Computed values

| crystal | symmetry | system | functional | V/N [Å³ per atom] | experiment |
|---|---|---|---|---|---|
| simple cubic germanium | - | - | DFT-PBE | 19.9 | Ge (Fd-3m): volume 22.63 Å³/atom (diffraction) |
| Pt-K compound PtK2 | Fm-3m | - | rSCAN | 36.0 | - |
| NiSbAs | Pmn21 | - | DFT (r2SCAN) | 18.6 | - |
| TlAg5Se3 (thallium silver selenide) | P4/nbm | - | DFT-PBE | 22.6 | - |
| Ti3WC | Pm-3m | - | DFT (r2SCAN) | 14.4 | - |
| PdCs2ClF3 | Amm2 | - | DFT (r2SCAN) | 26.2 | - |
| W-Ru-Al compound WRu2Al | Fm-3m | - | AM05 | 14.0 | - |
| CsO3Cl | R3m | - | PBE+D3 | 19.2 | volume 19.67 Å³/atom (298 K, diffraction) |
| Zr-Nb compound ZrNb | P4/mmm | - | DFT (r2SCAN) | 20.6 | - |
| niobium(II) oxide (NbO) | Pm-3m | - | DFT (LDA) | 12.0 | volume 12.44 Å³/atom (diffraction) |
| Ir2Be2Si (iridium beryllium silicide) | I4/mmm | - | DFT (r2SCAN) | 11.3 | - |
| Hf2P2S | P-3m1 | - | DFT-PBEsol | 17.6 | - |
| tetragonal caesium bifluoride | - | - | DFT-PBE | 19.5 | - |
| TiTaP | P-62m | - | DFT-PBE | 15.4 | - |
| Mg5V4O9 (magnesium vanadium oxide) | Immm | - | DFT (r2SCAN) | 9.6 | - |
| HgZnSe2 | P3m1 | - | PET-OMAD-S (machine-learned potential) | 25.4 | - |
| MAX-phase Ti2CGa | - | - | PET-MAD-S 1.6 (machine-learned potential) | 13.6 | - |
| Rb2PoO3 | P21/c | - | DFT (r2SCAN) | 22.0 | - |
| zinc-blende Si0.5Ge0.5 | F-43m | -1% biaxial strain in the (001) plane | DFT-PBEsol | 21.0 | - |
| LaCuAl4Ge2 (lanthanum copper aluminum germanide) | P4/mmm | - | DFT-PBEsol | 18.5 | - |
| LaBr3 | R-3 | - | r2SCAN+D4 | 41.0 | LaBr3 (P63/m): volume 30.98 Å³/atom (diffraction) |
| NaTi2N3 (sodium titanium nitride) | I4/mmm | - | DFT (r2SCAN) | 12.3 | - |
| ordered ScSb0.5P0.5 | P4/mmm | - | PET-OMAD-S (machine-learned potential) | 21.4 | - |
| simple cubic elemental antimony | - | at 1 GPa | MACE-MPA-0 (machine-learned potential) | 29.3 | Sb (Pm-3m) at ambient pressure: volume 31.55 Å³/atom (diffraction) |